Computed values

Within r²SCAN, HfNb3N4 (space group P-6m2) is found to have a wavenumber of the lowest-lying optical phonon at the Brillouin zone centre (negative if imaginary) of 94.10 1/cm.
La3FeSb6 (space group C2/m) was studied in r²SCAN, where its average volume per atom equals 29.5 Å3/atom.
CuAu-ordered Ga0.5Al0.5N (+2.4% biaxial strain in the (001) plane) was studied in GGA-PBE (remark: doubtful), where its hole effective mass (harmonic mean over directions) equals 0.547 m_0.
SrPt2Ag3 (space group P6/mmm) was studied in r²SCAN, where its average volume per atom equals 20.2 Å3/atom.
wulfenite (PbMoO4) (space group I41/a) was studied in r²SCAN, where its EST (hole) equals 0.20 eV and its ε_STH − ε_VBM equals 1.02 eV.
As measured, unstrained CdTe (F-43m) has a thermal conductivity of 7.5 W/(m K) (300 K). As measured, unstrained CdTe (cubic, F-43m) has a thermal conductivity of 6.3 W/(m K) (300 K). Within PET-OMat-S+D3(BJ) (machine-learned potential), zinc-blende CdTe (space group F-43m) (-3% uniaxial strain along [111]) is found to have a mean κ_lat (T = 300 K) of 4.191 W/m·K, a κL perpendicular to c at 300 K of 4.401 W/m·K, a c-axis component of the lattice thermal conductivity tensor at 300 K of 3.770 W/m·K and an average κL at 300 K (isotopically pure) of 4.264 W/m·K.
Within r²SCAN, NbWMo2 (space group Fm-3m) is found to have a bulk modulus K of 262 GPa.
Within PBE+D3, ordered Cd0.5Hg0.5S0.5Te0.5(11-20) surface (space group R3m) (6.6 Å film) is found to have a surface electron affinity χ of 4.14 eV.